First-principles data

DFT-HSE06 predicts that FeInO4 (I41md) (at the lattice parameters of FeAlO4) has a computed band gap of 1.59 eV. HSE06+D3 predicts that SnI4 (I-42m) has a computed band gap of 2.97 eV. In experiments on SnI4 (Pa-3), the optical gap is 2.6 eV (film, UV-vis absorption). B3LYP predicts that orthorhombic BeSiN2 (Pna21) has a computed band gap of 7.19 eV. DFT-HSE06 predicts that Sr2La2MgTi3O12 (P1) has a computed band gap of 3.79 eV. DFT-r2SCAN gives Ta2W4Mo (R-3m) (uniaxial [0001] strain of +1.2%) a computed band gap of 0.00 eV. DFT-HSE06 gives elpasolite Cs2AgBiBr6 (+0.5% equibiaxial strain in (001)) a computed band gap of 2.21 eV. In experiments on unstrained Cs2AgBiBr6 (double perovskite, Fm-3m), the band gap is 2.1 eV (single crystal, indirect). DFT-HSE06 gives SmLuO2(O2) (Cm) (remark: 4f levels left out) a computed band gap of 5.65 eV. DFT-HSE06 gives Mo5Pt (Cmmm) (on the lattice of V5Pt) a computed band gap of 0.00 eV.